crystal, space group, system, method, remark, result, measured
NbV2Ru, P4/mmm, -, r2SCAN meta-GGA, -, E above hull 61 meV per atom; crystal binding energy relative to isolated atoms 5.77 eV/atom; DOS(E_F) 0.48 per eV per atom; γ_bare 4.56 mJ/(mol K²); calculated density 8.58 g/cc, -
Nb3SeBr7, P3m1, -, r²SCAN+rVV10, -, phonon entropy S_ph(50 K) 46 J/(mol K); phonon entropy S_ph(100 K) 140 J/(mol K); phonon entropy S_ph(200 K) 289 J/(mol K); phonon entropy S_ph(298 K) 389 J/(mol K); phonon entropy S_ph(600 K) 575 J/(mol K); phonon entropy S_ph(1000 K) 715 J/(mol K), -
Y2PtSi2, C2/m, -, "r²SCAN, harmonic", -, r2SCAN ratio of the top to the bottom of the first phonon gap (1 if gapless) 1.07; r2SCAN-calculated energy of zero-point motion 33.9 meV per atom; r2SCAN vibrational entropy at 298 K 161.5 J/(mol K), -
minyulite (KAl2(PO4)2(OH)·4H2O), -, -, r²SCAN+rVV10, -, phonon entropy S_ph(50 K) 16 J/(mol K); phonon entropy S_ph(100 K) 73 J/(mol K); phonon entropy S_ph(200 K) 202 J/(mol K); phonon entropy S_ph(298 K) 327 J/(mol K); phonon entropy S_ph(600 K) 624 J/(mol K); phonon entropy S_ph(1000 K) 896 J/(mol K), -
CoCu5, P2/m, -, PBEsol+DMFT, -, linear specific heat coefficient γ 52.338 mJ/(mol K²), -
BaRh2Zn5, Immm, -, r2SCAN meta-GGA, -, E above hull 88 meV per atom; crystal binding energy relative to isolated atoms 2.86 eV/atom; DOS(E_F) 0.42 per eV per atom; γ_bare 7.92 mJ/(mol K²); calculated density 6.94 g/cc, -
Hf6CoIr5, P2/m, -, r2SCAN meta-GGA, -, E above hull 62 meV per atom; crystal binding energy relative to isolated atoms 7.43 eV/atom; DOS(E_F) 0.53 per eV per atom; γ_bare 15.0 mJ/(mol K²); calculated density 16.81 g/cc; formation energy per atom including spin-orbit coupling -0.894 eV/atom, -
La2PtCuSi4, Amm2, -, r2SCAN meta-GGA, -, E above hull 11 meV per atom; crystal binding energy relative to isolated atoms 5.38 eV/atom; DOS(E_F) 0.24 per eV per atom; γ_bare 4.48 mJ/(mol K²); calculated density 7.00 g/cc; formation energy per atom including spin-orbit coupling -0.869 eV/atom, -
InIr3Te5, P2/m, -, r2SCAN meta-GGA, -, E above hull 0.0 meV per atom; crystal binding energy relative to isolated atoms 4.26 eV/atom; DOS(E_F) 0.22 per eV per atom; γ_bare 4.77 mJ/(mol K²); calculated density 10.39 g/cc; formation energy per atom including spin-orbit coupling -0.338 eV/atom, -
Sr2RhZn4Ga3, P-4m2, -, r2SCAN meta-GGA, -, E above hull 88 meV per atom; crystal binding energy relative to isolated atoms 2.73 eV/atom; DOS(E_F) 0.38 per eV per atom; γ_bare 8.9 mJ/(mol K²); calculated density 6.31 g/cc, -
K2PtAs2, Cmcm, -, "r²SCAN, harmonic, at constant volume", -, harmonic heat capacity C_V at 298 K (r2SCAN) 120.5 J/(mol K), -
Cu3Al with Ni on 9 of 18 Cu sites and Bi on 2 of 6 Al sites, -, -, r2SCAN meta-GGA, it fails the test of stability, excess volume relative to the pure elements -10.9 %; formation enthalpy ΔH_f -0.124 eV/atom; energy relative to competing phases 0.13 eV/atom, -
Zn3Al2Se6, R3, -, r2SCAN meta-GGA, -, heat capacity at 50 K and constant volume 86 J/(mol K); heat capacity at 100 K and constant volume 167 J/(mol K); heat capacity at 200 K and constant volume 233 J/(mol K); heat capacity at 298 K and constant volume 254 J/(mol K); heat capacity at 600 K and constant volume 270 J/(mol K); heat capacity at 1000 K and constant volume 273 J/(mol K), -
MoPt2, Immm, -1% uniaxial strain along [010], PBEsol+DMFT, -, linear specific heat coefficient γ 4.830 mJ/(mol K²), -
CoNi, P-6m2, -, PBEsol+DMFT, -, linear specific heat coefficient γ 37.12 mJ/(mol K²), -
BaLuHO2, P3221, -, "a learned potential, harmonic, at constant volume, without any electrons' part, on a structure that the potential relaxed and DFT didn't", -, MLIP harmonic C_V(298 K) 94.5 J/(mol K), -
SrCaSi4, P-3m1, -, r2SCAN meta-GGA, -, E above hull 16 meV per atom; crystal binding energy relative to isolated atoms 4.17 eV/atom; DOS(E_F) 0.17 per eV per atom; γ_bare 2.34 mJ/(mol K²); calculated density 2.96 g/cc, -
BaAg6Sb2, P4/mmm, -, r2SCAN meta-GGA, -, E above hull 39 meV per atom; crystal binding energy relative to isolated atoms 2.99 eV/atom; DOS(E_F) 0.24 per eV per atom; γ_bare 5.04 mJ/(mol K²); calculated density 8.06 g/cc; formation energy per atom including spin-orbit coupling -0.284 eV/atom, -
FeRu2, I4/mmm, -, PBEsol+DMFT, -, linear specific heat coefficient γ 16.215 mJ/(mol K²), -
InTaS2, P63/mmc, -, r2SCAN meta-GGA, -, E above hull 0.0 meV per atom; crystal binding energy relative to isolated atoms 5.07 eV/atom; DOS(E_F) 0.35 per eV per atom; γ_bare 3.32 mJ/(mol K²); calculated density 7.14 g/cc; formation energy per atom including spin-orbit coupling -0.999 eV/atom, -
ScCo3Ge2, P6/mmm, -, r2SCAN meta-GGA, -, E above hull 111 meV per atom; crystal binding energy relative to isolated atoms 4.61 eV/atom; DOS(E_F) 0.45 per eV per atom; γ_bare 6.36 mJ/(mol K²); calculated density 7.41 g/cc, -
UCoGa, P-62m, -, r2SCAN meta-GGA, -, E above hull 0.0 meV per atom; crystal binding energy relative to isolated atoms 4.67 eV/atom; DOS(E_F) 0.68 per eV per atom; γ_bare 4.80 mJ/(mol K²); calculated density 12.2 g/cc; formation energy per atom including spin-orbit coupling -0.359 eV/atom, "Sommerfeld coefficient = 39.9 mJ/(mol K²) (Fe2P type), density = 11.96 g/cm³ (300 K)"
SrRu2As2, I4/mmm, -, PBEsol+DMFT, -, linear specific heat coefficient γ 4.450 mJ/(mol K²), "Sommerfeld coefficient = 4.1 mJ/(mol K²) (below 8 K, from the heat capacity, on a polycrystal)"
Ba3InSn2O9, P-3m1, -, r2SCAN meta-GGA, -, E above hull 42 meV per atom; crystal binding energy relative to isolated atoms 5.02 eV/atom; DOS(E_F) 0.44 per eV per atom; γ_bare 15.5 mJ/(mol K²); calculated density 6.91 g/cc; formation energy per atom including spin-orbit coupling -2.313 eV/atom, -